Simulation summary

| Compound | Symmetry | System | Functional | Remark | Result | measured |
|---|---|---|---|---|---|---|
| Ca3Rh4P4 | I-43m | - | r²SCAN | - | real permittivity ε′ at 633 nm 1.2; imaginary relative permittivity (2nk) at 633 nm 15 | - |
| hexagonal beta-copper thiocyanate | - | V_Cu, atomic chemical potentials pinned by the products of host decomposition | r²SCAN with HSE06 band edges | further charges may be stable | midgap formation energy -0.80 eV | - |
| ZrTaCr | Imma | - | r²SCAN | - | bulk modulus K 122 GPa | - |
| MgBePb2As4 | I-4 | - | r²SCAN+rVV10 | - | bulk modulus K 55 GPa | - |
| PbAl2Sb2O7 | R32 | - | r²SCAN | - | convex hull distance ΔE_hull 48 meV atom⁻¹; cohesive energy (E_coh) 5.05 eV per atom; density ρ 5.24 g/cm^3; energy of formation including the spin-orbit interaction -2.104 eV per atom | - |
| Ta2W5 | R-3m | - | WC | doubtful: it includes the strain energy of another functional's geometry | formation energy per atom -0.09 eV per atom | - |
| trilithium niobate | Pmn21 | - | r²SCAN | signs depend on the cell's orientation | optical-phonon contribution to the Pockels tensor element r33 1.43 pm/V; optical-phonon contribution to the Pockels tensor element r13 0.17 pm/V; optical-phonon contribution to the Pockels tensor element r51 0.04 pm/V; optical-phonon contribution to the Pockels tensor element r42 -0.03 pm/V; optical-phonon contribution to the Pockels tensor element r23 -0.25 pm/V | - |
| Mg5ZnO6 | P-6m2 | - | HSE | - | computed band-gap energy 4.38 eV | - |
| Li2GeTeO6 | R3 | - | HSE | - | computed lowest direct bandgap 5.46 eV; computed band gap with SOC 5.26 eV; computed minimum direct band gap with spin-orbit coupling 5.47 eV | band gap = 4.65 eV (powder, diffuse reflectance) |
| In4SnSe8 | R3m | at 300 K | r²SCAN+rVV10 | - | force from third-order IFCs as % of that from second-order IFCs at classical thermal displacements 20; percent 4-phonon contribution to τ⁻¹ of heat-carrying phonons 9; 100 × κC/(κP + κC) 10 | - |
| SrGdAuSe3 | Cmcm | - | r²SCAN+rVV10 | - | convex hull distance ΔE_hull 36 meV atom⁻¹; cohesive energy (E_coh) 4.71 eV per atom; density ρ 7.43 g/cm^3; energy of formation including the spin-orbit interaction -1.680 eV per atom | - |
| ZnAs2Br2 | R-3m | - | rev-vdW-DF2 | - | atomic volume 25.8 Å^3/atom | - |